With r²SCAN, we obtain for BiCa2O4 [Pbam] an elastic modulus c11 of 226 GPa, an elastic modulus c12 of 68.0 GPa, an elastic modulus c13 of 68.8 GPa, an elastic modulus c22 of 144 GPa, an elastic modulus c23 of 83.2 GPa and an elastic modulus c33 of 214 GPa.
Calculations on AuFr4I3 [Cmmm] with r2SCAN+rVV10 yield a mean atomic volume of 56.8 Å³/atom.
Calculations on Ba2BiNbO6 [R-3] (-2% biaxial strain in the (0001) plane) with HSE06+BSE yield an index of refraction at 589 nm (excitons included) of 2.549.
Calculations on BBaF2GaO3 [P6_3/m] (at T = 600 K) with r²SCAN yield a Λ_median of heat-carrying phonons of 7.4 nm, a median speed of heat-carrying phonons of 2.5 km/s and a τ_median of heat-conducting phonons of 2.6 ps.
Calculations on InMg2MoO6 [P1] (at T = 300 K) with r2SCAN+U yield a phonon thermal conductivity of 6.6 W/(m·K), an isotopically pure κph of 6.6 W/(m·K), a phonon thermal conductivity for a grain size of 100 nm of 4.1 W/(m·K), a phonon thermal diffusivity Dph of 2.3 mm²/s, a CV of 2.83 MJ/(m³ K) and a heat-capacity-weighted anharmonic phonon linewidth as a percentage of frequency of 2.0.
Calculations on AgMo2O8Sc [I-4m2] (at p = 7.5 GPa) with GGA-PBEsol yield a lowest q = 0 optical phonon frequency ν_opt (minus sign if imaginary) of -64.83 cm⁻¹.
Calculations on Na2Pb2TeSe2 [R3m] with HSE06 with spin-orbit coupling yield a calculated Eg of 1.01 eV.
With r²SCAN, we obtain for Ir2MgSn [P4/mmm] a ΔEf of -0.36 eV per atom.
Calculations on As2Mn5Pt [P4/nmm] with r2SCAN+rVV10 yield a mean atomic volume of 15.4 Å³/atom.
Calculations on AgCu6Ni2Sn3 [Imm2] (at p = 5 GPa) with SG4 yield a mean density of states in a window of roughly ±0.4 eV centred on EF of 0.386 states/eV per atom.
Calculations on a two-dimensional crystal of Sb2SeTe2 [C2/m] (layer count 1) with r2SCAN+D3(BJ) yield an energy of cleavage of 0.31 J/m^2.
Calculations on S on F's site in Sn3F8 [P21/c] (site 4e at 0.31 0.04 0.14) with r2SCAN+rVV10 with HSE06 band edges yield a (0/−1) charge transition level above the VBM of 1.68 eV and a (0/−1) charge transition level below the CBM of 2.82 eV.
Calculations on Co5NiPt2 [Pbam] with r²SCAN yield a volume magnetization μ0M of 1.36 T and an electron spin polarisation at εF of -66 %.
Calculations on Gd3Ga5O12 [Ia-3d] with optB86b-vdW yield a ΔEf of -2.68 eV per atom.
Calculations on Ga2SeSi [I-42d] with r²SCAN yield an energy above hull (E_hull) of 37 meV atom⁻¹, a cohesive energy of the solid of 3.53 eV per atom and a crystal density of 4.42 g/cm^3.
With r²SCAN, we obtain for the (100) surface of BaZnSbF [P4/nmm] (ending in BaZnSbF over BaZnSbF) a directionally averaged tensile surface stress of 0.4 N/m.
With HSE, we obtain for Ir2PtRh [I-4m2] (remark: doubtful: it includes the strain energy of another functional's geometry) a ΔEf of 0.02 eV per atom.
With r²SCAN, we obtain for V2P (divanadium phosphide) [Pnma] a crystal density of 5.86 g/cm^3, a signed distance to the hull of all other phases (positive above) of -9 meV atom⁻¹, a cohesive energy of the solid of 5.11 eV per atom and a N(EF) of 0.64 per eV per atom.
Calculations on a-Mg-Si-Sc-O (cation ratio Mg:Si:Sc = 38:35:27) with r²SCAN (remark: a learned potential made the glass) yield an energy of formation per atom of -3.129 eV per atom.
With r2SCAN+rVV10, we obtain for K2PaTe4U [P2/m] a ħω_p of 0.96 eV, a Fermi-surface rms average of vF of 2.20 ×10⁵ m/s, a ρ0 × λ of 122 ×10⁻¹⁶ Ω m², a plasma frequency along the direction where it is lowest of 0.14 eV, a ħω_p (max) of 1.34 eV and a best-axis ρλ of 65.8 ×10⁻¹⁶ Ω m².
Calculations on MoNiP2 [P63/mmc] with r²SCAN yield an ω_max of 422 cm⁻¹, a centroid of the phonon DOS of 268 cm⁻¹, a Debye temperature from the first moment of the phonon density of states of 514 K, a width of the largest phonon bandgap of 55 cm⁻¹, a ZPVE of 49.8 meV atom⁻¹ and a cV(298 K) of 0.396 kJ/(kg K).
Calculations on AgGaMg2S4 [I-42m] with r²SCAN yield an electron Fröhlich parameter αe of 0.628, an electron-polaron binding energy Eb of 29 meV, an electron effective mass including polaronic renormalisation of 0.27 m_0, a hole Fröhlich parameter αh of 1.99, a binding energy of the hole polaron of 94 meV and a m* (hole polaron) of 3.4 m_0.
Calculations on KCdCl3 (potassium trichlorocadmate) [Pnma] with r2SCAN and r2SCAN+rVV10 yield an optical permittivity ε_opt of 3.00, a lattice contribution to the permittivity ε_latt of 4.07, a refractive index of 1.73, a birefringence δ of 0.045, a below-bandgap Fresnel reflectance of 0.072 and an optical polarizability of 12.0 Å³ per formula unit. Experiment gives it a refractive index of 1.7 (powder, at 589 nm, least principal value, grain immersion in white light).
Calculations on TaMnIrZn [I-4m2] with r²SCAN yield a bulk modulus B0 of 194 GPa.
Calculations on hexagonal Ti2AlC(0001)/hexagonal TaB2(0001) with r2SCAN+rVV10 yield a work of separation W_sep of 7.50 J/m^2, a shortest interfacial contact distance of 2.37 Å and a Φ(Ti2AlC) − Φ(TaB2) of -1.50 eV.
Calculations on CuF (copper monofluoride) [F-43m] with BLYP yield a length of lattice vector a of 4.948 Å.
With r²SCAN, we obtain for C3W2Y2 [C2/m] an unscreened free-electron (Drude) plasma energy of 2.91 eV, a minimum unscreened ħω_p over polarizations of 2.41 eV, a first (lowest) plasmon energy of 18.78 eV, an αs (opaque sample) of 52 %, a T_lum (film thickness 10 nm) of 34 % and an energy width ΔE of the hyperbolic window of 0.00 eV.
Calculations on Ba3BiO6Sr [R-3] (at T = 300 K) with r²SCAN yield a frequency at which the normalised accumulated lattice thermal conductivity reaches 50% of 37 cm⁻¹ and a frequency at which the normalised accumulated lattice thermal conductivity reaches 90% of 201 cm⁻¹.
Calculations on Ag6AlMg5 [Immm] with GGA-PBEsol yield a ΔEf of -0.24 eV per atom.
With Boltzmann equation in the hybrid HSE06+D3, we obtain for SbScTe3 [R3m] (temperature: 300) an average fractional linewidth Γ/ω at T = 300 K from the HSE06 phonon BTE of 1.21 % and an off-diagonal fraction κOD/κL at 300 K from phonon Boltzmann transport at the HSE06 level of 1.73 %.
With HSE, we obtain for Cl on O's site next to a vacancy of O in alpha-Al2O3 [R-3c] (remark: the host may rearrange around Cl_O–v_O(-2); a lower state of Cl_O–v_O(-2) may be missing; the host may rearrange around Cl_O(-1)) an E_bind (positive if bound) for Cl_O⁻¹ + V_O⁻¹ ⇌ (Cl_O–V_O)⁻² of 2.11 eV.
Calculations on a film of trigonal Te(10-10) on tetragonal InGaSb2(001) [zincblende (100)] with r2SCAN+rVV10 with HSE06 band edges yield a barrier height for holes going from Te to InGaSb2 of -0.14 eV and a barrier height for electrons going from InGaSb2 to Te of 0.15 eV.